Computed values

compound & space group & system & functional & remark & result & measured \\
\hline
Nb$_{3}$ScBi$_{6}$O$_{18}$ & P1 & - & r²SCAN & - & electron density of states mass 2.0 m_e; effective density of conduction states at 300 K 7.4e+19 per cm³; distance to the next conduction band 0.40 eV; hole mass 5.4 m_e; hole density of states mass 7.6 m_e; effective density of valence states at 300 K 5.3e+20 per cm³ & - \\
GaZnY & P6$_{3}$/mmc & - & r²SCAN & - & density 6.18 g/cm³; energy above competing phases 24 meV/atom; cohesive energy 3.46 eV/atom; states at Fermi level 0.39 per eV per atom & - \\
TiPt2Al2 & Pmmn & - & r²SCAN & - & absorption of a small sphere in water (400 to 700 nm) 15 μm²/μm³; absorption of a small sphere in water (700 to 1350 nm) 5.8 μm²/μm³ & - \\
ZnCa$_{2}$Ge$_{3}$ & P6$_{3}$/mmc & - & r²SCAN & - & permittivity at 633 nm (ε1) 17; permittivity at 633 nm (ε2) 20 & - \\
ZnMg$_{2}$Se$_{2}$S & Cmc2$_{1}$ & - & evGW0 from r2SCAN & - & least direct gap by evGW0 4.46 eV & - \\
SrCuH3 & Cmc21 & - & PET-OMAD-S (machine-learned potential) & - & bulk modulus 45 GPa & - \\
Pb$_{2}$PdLi$_{2}$ & Fddd & - & r²SCAN & - & mean Bader basin volume (Li) 4.0 Å³; mean Bader basin volume (Pd) 28.4 Å³; mean Bader basin volume (Pb) 35.6 Å³ & - \\
alpha-NbO2 & I41/a & - & r2SCAN, with a core hole & - & mean O 1s binding energy with a core hole 530.17 eV; range of the O 1s binding energies over the sites 0.30 eV & - \\
ZnRh$_{2}$YCa & Imm2 & (011) slab, outermost layer a half layer of Zn, subsurface Rh and Y & r²SCAN & - & work function 3.73 eV & - \\
Au$_{5}$SrSb$_{2}$ & Immm & - & r²SCAN & - & reflectance (450 nm) 49 %; reflectance (550 nm) 55 %; reflectance (633 nm) 58 %; reflectance (650 nm) 58 % & - \\
Sc$_{5}$Si$_{2}$Te & I4/mcm & - & r²SCAN & - & mean Bader charge (Sc) 1.27 e; mean Bader charge (Si) -2.13 e; mean Bader charge (Te) -1.94 e & - \\
ZnLa & Pnma & - & r²SCAN & - & volume 26.3 Å³ per atom & ZnLa (Pm-3m): volume 26.37 Å³/atom (diffraction) \\
thallium gallium ditelluride (TlGaTe$_{2}$) & I4/mcm & - & r2SCAN+rVV10 & - & field gradient Vzz (Tl) 2.43 ×10²¹ V/m²; field gradient's asymmetry (Tl) 0.00; field gradient Vzz (Ga) -0.67 ×10²¹ V/m²; field gradient's asymmetry (Ga) 0.00; quadrupole coupling size (Ga) 2.76 MHz; highest NQR line (Ga) 1.38 MHz & - \\
TaTi$_{3}$C$_{2}$ & R$\bar{3}$m & - & r²SCAN & - & density of states within about 0.4 eV of the Fermi level 0.655 states/eV per atom & - \\
Pt$_{2}$ZrSe$_{3}$Te$_{3}$ & P3m1 & - & r2SCAN+rVV10 & - & volume 24.5 Å³ per atom & - \\
Au$_{2}$RhSc & P4/mmm & - & r²SCAN & - & mean interband ε2 from 800 to 2500 nm 20 & - \\
ZnNaAs & P4/nmm & - & r²SCAN & - & mean longitudinal polar phonon 26 meV & - \\
AgCaSb & Pnma & - & r²SCAN & - & electron mass (along c) 0.31 m_e; electron mass (along b) 0.48 m_e; electron mass (along a) 1.3 m_e & - \\
triboron silicide (SiB$_{3}$) & Imma & holes in the valence band & r2SCAN with spin–orbit coupling & - & Seebeck coefficient at 300 K (doping 1e+18 per cm³) 503 μV/K; Seebeck coefficient at 300 K (doping 1e+19 per cm³) 307 μV/K; Seebeck coefficient at 300 K (doping 1e+20 per cm³) 136 μV/K; Seebeck coefficient at 300 K (doping 1e+21 per cm³) 75 μV/K & - \\
Al$_{8}$Pd$_{3}$Ca$_{3}$ & C2/m & - & r²SCAN & - & elastic constant (C46) -6.7 GPa & - \\
ScY$_{2}$LaSe$_{6}$ & R3 & - & r²SCAN & - & powder d 6.31 pm/V; largest d with pump and harmonic polarised alike 9.17 pm/V; Miller ratio 0.032 pm/V & - \\
Al$_{2}$HgTe$_{4}$ & I$\bar{4}$ & at a temperature of 300 K & r2SCAN+rVV10 & - & lattice thermal conductivity (a) 1.9 W/(m K); lattice thermal conductivity (b) 1.9 W/(m K); lattice thermal conductivity (c) 1.8 W/(m K) & - \\
MnZnO$_{2}$ & Pmn2$_{1}$ & - & HSE & - & calculated least direct gap 1.78 eV & - \\
Al$_{4}$SrSb$_{2}$O$_{12}$ & I4/m & - & r²SCAN & - & shear modulus 55.1 GPa; Young's modulus 148 GPa; Poisson ratio 0.34; density 4.98 g/cm³; hydrostatic bulk modulus 156 GPa; universal anisotropy index 12 & - \\
yttrium aluminum garnet (Y$_{3}$Al$_{5}$O$_{12}$) & - & - & HSE & - & electronic permittivity 3.30; refractive index 1.82; birefringence 0.000; reflectance below the gap 0.084; electronic polarisability 22.4 Å³ per formula unit & electronic permittivity 3.5 (garnet), refractive index 1.833 (garnet, single crystal, at 589 nm, synthetic) \\
InAlO3 & Pnma & (100) surface, 5.2 Å film & HSE & - & surface electron affinity 4.22 eV & - \\
Ba2CaCo2O6 & R-3m & - & r2SCAN+U & - & distance to the next valence band of its spin 0.00 eV & - \\
cubic pyrochlore yttrium digermanate & - & Mg at the Y position (Mg$_\text{Y}$) & r2SCAN, against HSE06's band edges & - & defect's acceptor level, above the valence-band top 1.22 eV; defect's deepest level, from the nearer band edge 1.22 eV & - \\
H$_{6}$O$_{2}$ZrF$_{6}$ & C2/c & - & HSE & - & calculated least direct gap 8.68 eV; calculated band gap with spin-orbit coupling 8.68 eV & - \\
ScPdLaS$_{3}$ & P2$_{1}$/m & - & r²SCAN & - & permittivity at 633 nm (ε1) 11; permittivity at 633 nm (ε2) 4.2 & - \\
2H ε-gallium monoselenide & - & holes in the valence band & r2SCAN with spin–orbit coupling & - & Seebeck coefficient at 300 K (doping 1e+18 per cm³) 432 μV/K; Seebeck coefficient at 300 K (doping 1e+19 per cm³) 239 μV/K; Seebeck coefficient at 300 K (doping 1e+20 per cm³) 85 μV/K & - \\
PtMg$_{7}$Ge$_{2}$ & P3m1 & - & r²SCAN & metallic, and in good metals electrons carry most of the heat & bulk over shear modulus 1.73; longitudinal sound speed 5.08 km/s; transverse sound speed 2.90 km/s; mean sound speed 3.22 km/s; Debye temperature 352 K; minimum lattice thermal conductivity 0.81 W/(m K) & - \\